DFT results

With r2SCAN meta-GGA, we obtain for Mg$_3$MoN$_4$ (Pmn2$_1$) a root-mean-square displacement of Mg along one axis at 0 K of 0.051 Å, a root-mean-square displacement of Mo along one axis at 0 K of 0.031 Å and a root-mean-square displacement of N along one axis at 0 K of 0.053 Å. With HSE06 hybrid DFT, we obtain for a molybdenum atom occupying a tantalum lattice site (Mo$_{Ta}$) in Cl$_3$I$_2$Ta (P-1) a (+1/0) thermodynamic transition level below the conduction band edge of 2.30 eV, a (0/-1) thermodynamic transition level above the valence band edge of 1.39 eV and a (0/-1) thermodynamic transition level below the conduction band edge of 1.05 eV. With r²SCAN + spin-orbit coupling, we obtain for electrons in beta-ErLiO$_2$ a S (600 K, doping 1e+18 cm⁻³) of -485 μV K⁻¹, a S (600 K, doping 1e+19 cm⁻³) of -290 μV K⁻¹ and a S (600 K, doping 1e+20 cm⁻³) of -118 μV K⁻¹. With HSE06 hybrid DFT, we obtain for a neutral hydrogen interstitial (H$_{i}$) in CGe$_7$Si$_8$ (Cm) (32-atom cell, from the pure elements) (remark: doubtful: it includes the strain energy of another functional's geometry) an E$_{form}$ of 1.54 eV. Calculations on HfLi$_4$O$_6$Pt (C2) with r2SCAN meta-GGA yield a mean atomic volume of 9.6 Å3/atom. As measured, unstrained LiO (P63/mmc) has an optical gap of 3.0 eV (powder, 295 K, UV/Vis diffuse reflectance). Calculations on hexagonal LiO (P63/mmc) (-4.5% biaxial strain in the (10-10) plane) with ωB97X yield a theoretical E$_g$^dir of 10.54 eV, an E(ε) − E(0) of 25.35 meV/atom and a mean in-plane stress (negative in compression) of -9.927 GPa. With r²SCAN+U, we obtain for TiNbO4 (I41md) a maximum on-site magnetic moment of 0.65 μB, a μ$_{0M}$ of 0.00 T and an energy of the lowest non-ferromagnetic order relative to the ferromagnetic state of -5 meV per magnetic atom. With r2SCAN meta-GGA, we obtain for C$_4$Si$_3$ (C2/m) (+1.5% shear strain between [100] and [010]) an average electron effective mass of 0.39 mₑ. Calculations on GeLi$_2$MgS$_4$ (Pmn2$_1$) with HSE06 hybrid DFT yield a theoretical smallest direct gap of 3.90 eV and a theoretical band gap in the presence of spin-orbit coupling of 3.85 eV. With r2SCAN meta-GGA, we obtain for AgAlF$_5$ (Immm) a c-axis electron effective mass of 4.9 mₑ, an electron effective mass along [010] of 8.1 mₑ and a m$_e$* along a of 23 mₑ. With r2SCAN meta-GGA, we obtain for MgAg2SnSe4 (I-4) a formation enthalpy of -0.59 eV/atom. Calculations on holes in Ca$_2$NPZn (P2$_1$/m) with r²SCAN + spin-orbit coupling yield a S (300 K, doping 1e+18 cm⁻³) of 436 μV K⁻¹, a S (300 K, doping 1e+19 cm⁻³) of 244 μV K⁻¹, a S (300 K, doping 1e+20 cm⁻³) of 93 μV K⁻¹ and a S (300 K, doping 1e+21 cm⁻³) of 20 μV K⁻¹. Calculations on Mn9Co4Po3 (Cmmm) with r2SCAN meta-GGA (remark: the magnetic order is undecided) yield a net magnetization of 0.00 μB/atom. Calculations on CSi$_6$Sn (Pm) (-2.25% biaxial strain in the (100) plane, other dimensions held) with r2SCAN meta-GGA (remark: doubtful) yield a lowest optical phonon frequency at Γ (imaginary shown as negative) of -52.53 cm⁻¹. As measured, Si (cubic, Fd-3m) has a Poisson's ratio of 0.28 and a density of 2.33 g/cm³ (298 K). As measured, Si (diamond, Fd-3m) has a bulk modulus of 99 GPa. As measured, Si (phase not stated) has a shear modulus of 66.5 GPa (isotropic average) and a Young's modulus of 160 GPa (membrane material). With r2SCAN meta-GGA, we obtain for type-II clathrate silicon (Fd-3m) a G-modulus of 50.0 GPa, a modulus of elasticity in tension of 125 GPa, a Poisson's ratio of 0.25, a mass density of 2.00 g/cm3, a bulk modulus under hydrostatic loading of 82.6 GPa and a universal anisotropy of 0.00. Calculations on Li3PuN3 (I4/mmm) with HSE06 hybrid DFT yield a theoretical smallest direct gap of 1.45 eV. Calculations on NpRbTe$_3$Zn (Cmcm) with r²SCAN+rVV10 yield a site-resolved magnetic moment (Np) of 3.84 μB. Experimentally, NiO3Pr (Pnma) has a volume of 11.11 Å³/atom (diffraction). With GGA-PBEsol, we obtain for rhombohedral perovskite NiO$_3$Pr a mean atomic volume of 10.6 Å3/atom. With rev-vdW-DF2, we obtain for I-copper tungsten sulfide (I-42m) a Hill shear modulus of 20.19 GPa, a VRH-averaged elastic modulus E of 49.39 GPa, an elastic stiffness coefficient c$_{11}$ of 114.8 GPa, an elastic stiffness coefficient c$_{12}$ of 12.82 GPa and an elastic stiffness coefficient c$_{13}$ of 11.50 GPa. Calculations on a sheet of InBr3 (C2/m) (1 layer) with rev-vdW-DF2 yield a cleaving energy of 0.18 J m-2. Calculations on europium(II,III) sulfide (I-43d) with rVV10 yield a net magnetization of 2.71 μB/atom. With r2SCAN meta-GGA, we obtain for Al$_4$TaTi$_5$ (P4/mmm) a σ$_{abs}$/V for a small spherical nanoparticle in water at λ = 400–700 nm of 15 μm²/μm³ and a σ$_{abs}$/V for a small spherical nanoparticle in water at λ = 700–1350 nm of 4.0 μm²/μm³. Calculations on Ag$_2$BaF$_2$SrTe$_2$ (P4mm) with HSE06 hybrid DFT yield a theoretical bandgap of 2.31 eV. With r²SCAN + spin-orbit coupling, we obtain for CoIr (I41/amd) a magnetocrystalline anisotropy energy per unit volume of -25.4 MJ/m³, a magnetocrystalline anisotropy energy of -4.0 meV per magnetic atom and a spin magnetisation of 0.85 T. With HSE06 hybrid DFT, we obtain for AlGaNi$_2$Pd$_2$Pt$_2$ (Pmmm) (2 + 2 superlattice) (remark: doubtful: the cell isn't fully relaxed) a formation enthalpy of -0.73 eV/atom. With r²SCAN + spin-orbit coupling, we obtain for electrons in Ag$_2$BeSiTe$_4$ (I-4) a S (900 K, doping 1e+18 cm⁻³) of -600 μV K⁻¹, a S (900 K, doping 1e+19 cm⁻³) of -410 μV K⁻¹, a S (900 K, doping 1e+20 cm⁻³) of -227 μV K⁻¹ and a S (900 K, doping 1e+21 cm⁻³) of -97 μV K⁻¹. With HSE06 hybrid DFT, we obtain for a neutral missing aluminum atom (v$_{Al}$) in AlGa$_5$N$_6$ (Pmm2) (48-atom cell) a mean outward displacement of first-shell atoms from the defect site of 0.235 Å and a largest displacement of a host atom of 0.242 Å. With r2SCAN meta-GGA, we obtain for Co$_2$FeSb$_3$Ti$_2$ (Cm) a mean atomic volume of 17.9 Å3/atom. Calculations on Bi$_6$O$_{16}$P$_2$V (C2) with r²SCAN+U yield a Bi 6s PDOS per atom integrated over occupied states of 1.8, a mean energy of the filled bismuth 6s states measured from the valence band edge of -8.55 eV, a Bi 6p PDOS per atom integrated over occupied states of 1.3, a mean energy of the filled bismuth 6p states measured from the valence band edge of -4.10 eV, a V 3d PDOS per atom integrated over occupied states of 3.0 and a mean energy of the filled vanadium 3d states measured from the valence band edge of -3.06 eV. Calculations on Y6Ni2Sb (Immm) with r2SCAN meta-GGA yield a formation enthalpy of -0.45 eV/atom. With HSE06+D3, we obtain for α-TiNBr (Pmmn) a net magnetization of 0.00 μB/atom. Calculations on TlCuPaSe3 (Cmcm) with r²SCAN+rVV10 yield a distance to the convex hull of 0.0 meV/atom, an E$_{coh}$ of 4.62 eV/atom, a mass density of 7.75 g/cm3 and an energy of formation including the spin-orbit interaction of -1.019 eV/atom.